Simulation summary

Compound	Symmetry	Case	lab value	Functional	Result
Ac2CoScO6	R-3	no spin	-	r2SCAN+U	density 8.68 g/cc
BaCu2O4	Cmmm	-	-	r2SCAN	density 4.76 g/cc; ΔE vs. competing phases 43 meV atom⁻¹; E_coh 4.43 eV per atom
chalcopyrite copper gallium sulfide	-	-	density = 4.29 g/cm³ (chalcopyrite)	r2SCAN+rVV10	density 4.46 g/cc; ΔE vs. competing phases -67 meV atom⁻¹; E_coh 4.04 eV per atom
rhodium oxyhydroxide (RhO(OH))	#160	-	-	r2SCAN	density 6.08 g/cc; E_coh 4.34 eV per atom
Co₃Si (cobalt silicide)	#194	-	-	PBEsol	density 8.42 g/cc; density of states at the Fermi level 1.16 per eV per atom
Cs₂PtAs₂ (cesium platinum arsenide)	#14	-	-	r2SCAN	density 6.15 g/cc; ΔE vs. competing phases 141 meV atom⁻¹; E_coh 3.07 eV per atom
FeV2SbO8	Cmmm	-	-	r2SCAN+U	density 5.41 g/cc; ΔE vs. competing phases 4 meV atom⁻¹
intermetallic ZrVCo	#63	-	-	r2SCAN	density 7.44 g/cc; ΔE vs. competing phases 43 meV atom⁻¹; E_coh 5.20 eV per atom; density of states at the Fermi level 0.70 per eV per atom
Na₄Sb(PO₄)₃	#155	-	-	r2SCAN+rVV10	density 3.24 g/cc; ΔE vs. competing phases 59 meV atom⁻¹; E_coh 4.86 eV per atom
WSeS	R-3m	-	-	r2SCAN+rVV10	density 7.99 g/cc; E_coh 5.46 eV per atom
half-Heusler TiPtSn	-	-	a = 6.16 Å (diffraction)	PBEsol	density 10.30 g/cc; average nearest-neighbor distance 2.665 Å; a-axis length 6.155 Å; mean distance between the tin site and the 4 closest atoms 2.665 Å
Re3B	Cmcm	-	density = 19.66 g/cm³ (X-ray density)	r2SCAN	density 19.20 g/cc; ΔE vs. competing phases -25 meV atom⁻¹; E_coh 7.43 eV per atom; density of states at the Fermi level 0.54 per eV per atom
NaCl-type rhodium monohydride	-	-	-	r2SCAN	density 10.57 g/cc; ΔE vs. competing phases 67 meV atom⁻¹; density of states at the Fermi level 0.47 per eV per atom
LaYBrCl₂	#12	-	-	r2SCAN	density 4.25 g/cc; ΔE vs. competing phases 55 meV atom⁻¹; E_coh 4.44 eV per atom
Hg3Po2Cl2	I213	-	-	r2SCAN+rVV10	density 8.69 g/cc; ΔE vs. competing phases -49 meV atom⁻¹; E_coh 1.88 eV per atom
ScZr₂Ge (scandium zirconium germanide)	#63	-	-	PBEsol	density 6.02 g/cc; density of states at the Fermi level 0.71 per eV per atom